compound & space group & system & theory & mean atomic volume [Å³/atom] & observed \\
\hline
Ti₂VAl & No. 225 & - & r2SCAN & 16.0 & - \\
NbFe₃Al₂ & No. 12 & - & r2SCAN & 13.2 & - \\
Sr₅MnFe₄O₁₀ & No. 65 & - & r²SCAN+U & 13.9 & - \\
Ca2Sn3O8 & P63mc & - & r2SCAN & 14.2 & - \\
MnCo4 & I4/m & - & r2SCAN & 11.4 & - \\
Sr5O3 & P21/m & - & r2SCAN & 26.0 & - \\
Li₂MgHgF₆ & No. 146 & - & PBEsol & 11.2 & - \\
Li5BiO & Pnma & - & r²SCAN+rVV10 & 14.5 & - \\
Ra₃ThS₇ & No. 44 & - & r²SCAN+rVV10 & 29.8 & - \\
LiSr₃AlSb₂Se₂ & No. 160 & - & r²SCAN+rVV10 & 28.9 & - \\
SiC & No. 91 & - & B1WC & 10.9 & SiC (R3m): volume 10.35 Å³/atom (diffraction) \\
AlGe5 & R-3m & - & r2SCAN & 22.7 & - \\
Sr₃Au₆Sn₂Si & No. 164 & - & r2SCAN & 25.7 & - \\
Ba₂PbUO₆ & No. 225 & - & HSE06 & 17.9 & - \\
VNi₂Zn & No. 123 & - & LDA & 11.1 & - \\
NbW₂MoSe₈ & No. 156 & - & r²SCAN+rVV10 & 21.0 & - \\
SrF₂ & No. 189 & - & LDA & 13.6 & SrF2 (Fm-3m): volume 15.54 Å³/atom (diffraction) \\
NaAgCdGeSe₄ & No. 82 & -0.5% strain applied along the [100] axis & PBEsol & 26.8 & - \\
Fe₃Co₂Al₃ & No. 160 & at 3 gigapascals & PBEsol & 11.0 & - \\
Pd₄Ag₅ & No. 139 & - & r2SCAN & 16.1 & - \\
C₃₆H₂₆Br₂N₂O₈ & No. 2 & - & r²SCAN+rVV10 & 10.0 & - \\
Pt6In2SnSb & P-6m2 & - & SevenNet-0 (machine-learned potential) & 19.7 & - \\
Tl₄LaNp₃O₁₂ & No. 229 & - & r2SCAN & 16.6 & - \\
chlorspodiosite (Ca₂(PO₄)Cl) & - & - & r2SCAN & 14.5 & volume 14.60 Å³/atom (diffraction) \\
FeTi₂O₅ & No. 63 & - & r²SCAN+U & 11.6 & volume 11.62 Å³/atom (diffraction) \\
Pb₃TaTi₂O₉ & No. 164 & - & MACE-MPA-0 (machine-learned potential) & 13.0 & - \\
TaBO₄ & No. 88 & - & r2SCAN & 8.1 & TaBO4 (I41/amd): volume 8.82 Å³/atom (diffraction) \\
K2Na2ZnCd3Bi2Sb2 & Cm & - & PET-OMat-S (machine-learned potential) & 31.9 & - \\
La₂Ir₂Si & No. 15 & - & r2SCAN & 21.7 & - \\
BaSn₃Pd & No. 107 & - & r2SCAN & 27.3 & - \\
CdAc₂O₄ & No. 139 & - & LDA & 16.1 & - \\
CsAg₂AuS₂ & No. 12 & - & r²SCAN+rVV10 & 28.3 & - \\